DFT results

Task: estimate the WC result for HfLu2O5 (No. 15) (remark: doubtful).
Answer: conduction-band effective mass 0.44 mₑ

Task: estimate the DFT (PBEsol) result for Zn7Hf (No. 225).
Answer: D(E) averaged from about 0.2 eV below to about 0.2 eV above E_F 0.637 states/eV per atom, polycrystalline shear modulus in the Voigt-Reuss-Hill approximation 28.55 GPa, E_Hill 77.76 GPa, C11 111.8 GPa, C12 84.83 GPa and C44 46.92 GPa

Task: estimate the r2SCAN meta-GGA result for VTiC2 (No. 166).
Answer: E_f -0.8 eV per atom

Q: What does LC-ωPBE give for CdSr2BaTe4 (No. 65)?
A: The computed E_gap is 6.2 eV.

Task: estimate the r2SCAN meta-GGA result for Al2Cu5Mg (No. 141).
Answer: ρλ along the worst axis 9.97 ×10⁻¹⁶ Ω m²

Q: What does r2SCAN+rVV10 give for FeIn2S4 (I-42m)?
A: The shortest Fe–S distance is 2.32 Å and the shortest In–S distance is 2.48 Å.

Task: estimate the r2SCAN meta-GGA result for In3Au3Sr (No. 59).
Answer: electron–phonon coupling constant λ 0.44, proportion of the total e-ph coupling strength λ carried by the three lowest-lying branches 18 %, superconducting transition temperature 0.24 K, anisotropic T_c 0.24 K, McMillan T_c 0.29 K and Allen–Dynes T_c 0.29 K

As measured, unstrained SiO2 (P42/mnm) has an optical gap of 8.75 eV (single crystal, 290 K, optical absorption threshold).
Q: What does r2SCAN+D4 give for α-quartz SiO2 (No. 154) (biaxially strained by +1% in the (0001) plane)?
A: The computed direct gap E_g,dir is 6.838 eV.